First-principles data

We ran r2SCAN+rVV10 on Sb (space group Imm2, no. 44) and found that its C11 is 71.9 GPa, its C12 is 25.6 GPa, its C13 is 1.5 GPa, its C22 is 34.5 GPa, its C23 is 9.9 GPa and its C33 is 46.8 GPa.

When a film of TaAs2(20-1) (C2/m) on PdSe(100) (P42/mbc) is calculated with r2SCAN+rVV10, the minimum atom–atom distance between film and substrate is 2.37 Å and the interfacial dipole shift is -0.25 eV.

We ran r2SCAN on TaPd2Zn (space group P4/mmm, no. 123) and found that its unscreened Drude plasma frequency ħω_p is 5.90 eV, its smallest eigenvalue of the unscreened plasma frequency tensor is 5.75 eV, its lowest volume plasmon energy Ep is 12.44 eV, its plasmonic quality factor −ε1/ε2 at 633 nm is 0.38, its solar-weighted absorptance of an optically thick sample is 37 % and its daylight transmittance of a 10 nm film is 26 %.

When ordered BaS0.2Se0.8 (space group Immm, no. 71) is calculated with HISS, the calculated minimum direct band gap is 3.230 eV.

We ran r2SCAN on SmCdTl (space group P63/mmc, no. 194) and found that its C11 is 127 GPa, its C12 is 42.4 GPa, its C13 is 40.5 GPa, its C33 is 74.9 GPa and its C44 is 39.1 GPa.

When Pb2CuAuO4 (space group P4/mmm, no. 123) (same cell size and shape as Ba2CuAuO4) is calculated with MACE-MPA-0 (machine-learned potential), the frequency of the lowest Γ-point optical mode (negative values denote imaginary frequencies) is -149.2 1/cm.

We ran r2SCAN on wulfenite (PbMoO4) (space group I41/a, no. 88) (at 300 kelvin) and found that its phonon frequency below which 50% of the heat is carried for a grain size of 100 nm is 61 1/cm and its phonon frequency below which 90% of the heat is carried for a grain size of 100 nm is 335 1/cm.

We ran r2SCAN on SrNiSi2 (space group R-3m, no. 166) and found that its volume is 18.9 Å³/atom.

We ran HSE06 on ZrTeSeS (space group P21/m) and found that its calculated direct gap Eg^dir is 0.52 eV, its bandgap calculated with spin–orbit coupling (SOC) is 0.27 eV and its calculated minimum direct band gap with spin-orbit coupling is 0.57 eV.

We ran r2SCAN+rVV10 on CsTlSiTe2S (space group C2/m, no. 12) and found that its E_above_hull is 7 meV/atom, its atomization energy per atom is 3.40 eV atom⁻¹, its crystal density is 5.03 g cm⁻³ and its E_form (SOC) is -0.708 eV atom⁻¹.

We ran r2SCAN on Fe3Pt12Al (space group P4/mmm) (+2.25% biaxial strain in the (001) plane) and found that its magnetic moment per atom is 0.33 Bohr magnetons per atom.

Experiment gives Ag2CdSnSe4 (orthorhombic, Cmc21) a formation enthalpy of -300.8 kJ/mol (298 K, EMF). When Ag2CdSnSe4 (space group Pm, no. 6) is calculated with HSE06, the enthalpy of formation is -0.39 eV atom⁻¹.

When Ni4BiSb12 (space group Im-3) is calculated with r2SCAN (remark: metallic, and in good metals electrons carry most of the heat), the Pugh's ratio B/G is 2.27, the speed of sound (longitudinal) is 4.01 km/s, the transverse sound velocity is 2.11 km/s, the average elastic wave velocity vm is 2.36 km/s, the characteristic Debye temperature Θ is 246 K and the κL,min is 0.56 W/m-K.

When a defect pair of N substituting for O and Mg substituting for Hf in monoclinic HfO2 is calculated with HSE06 (remark: Mg_Hf–N_O(+3) has rearranged away from the named sites; the host may rearrange around N_O(+3)), the E_bind for Mg_Hf^{0} + N_O^{+3} → (Mg_Hf-N_O)^{+3} (positive means attraction) is 3.32 eV.

When a platinum interstitial in glassy In$_{0.1429}$Ga$_{0.1429}$Zn$_{0.1429}$O$_{0.5714}$ (average over sites) is calculated with HSE06 (remark: this method failed its lab check; a learned potential made the glass; only 2 of 6 sites gave a value), the charge-state transition level (0/−1) referenced to the VBM is 3.29 eV and the charge-state transition level (0/−1) under the CBM is -0.68 eV.

In experiments on In (I4/mmm), the plasma energy is 10.9 eV (unrestricted Drude plus two-Lorentz fit). When In (space group R-3m) is calculated with r2SCAN, the intraband plasma frequency is 9.78 eV, the RMS Fermi velocity is 15.9 ×10⁵ m/s, the product of resistivity and mean free path is 8.37 ×10⁻¹⁶ Ω m², the minimum unscreened plasma frequency is 9.08 eV, the maximum plasma energy ħω_p is 10.12 eV and the resistivity–mean free path product along the best axis is 7.89 ×10⁻¹⁶ Ω m².